First-principles data

crystal  space group  expt.  functional  result
Ca3Co2O6  R-3c  -  r²SCAN  G-modulus 65 GPa; E-modulus 171 GPa
Hf3Al3C  Fd-3m  -  r²SCAN  G-modulus 90 GPa; E-modulus 224 GPa
Sc4Pt3Ga  No. 166  -  r²SCAN  G-modulus 40.8 GPa; E-modulus 111 GPa; transverse contraction ratio 0.36; density 9.62 g/cm³; bulk modulus 130 GPa; elastic anisotropy index Aᵁ 0.44
TaPt9Al2  No. 123  -  r²SCAN  G-modulus 99.5 GPa; E-modulus 264 GPa; transverse contraction ratio 0.33; density 18.3 g/cm³; bulk modulus 253 GPa; elastic anisotropy index Aᵁ 0.29
ZrAs  No. 225  -  r²SCAN  G-modulus 67.8 GPa; E-modulus 172 GPa; transverse contraction ratio 0.27; density 6.78 g/cm³; bulk modulus 126 GPa; elastic anisotropy index Aᵁ 1.9
Sr2Pd3ZnGe4  No. 115  -  r²SCAN  G-modulus 32.0 GPa; E-modulus 85.4 GPa; transverse contraction ratio 0.34; density 7.12 g/cm³; bulk modulus 86.8 GPa; elastic anisotropy index Aᵁ 0.45
Mg6VO8  No. 139  -  r²SCAN+U  G-modulus 107 GPa; E-modulus 259 GPa
vaterite-type YBO3  No. 15  bulk modulus 164 GPa (monoclinic pseudo-vaterite, high-pressure powder XRD)  r²SCAN  G-modulus 102 GPa; E-modulus 257 GPa; transverse contraction ratio 0.26; density 4.50 g/cm³; bulk modulus 174 GPa; elastic anisotropy index Aᵁ 0.18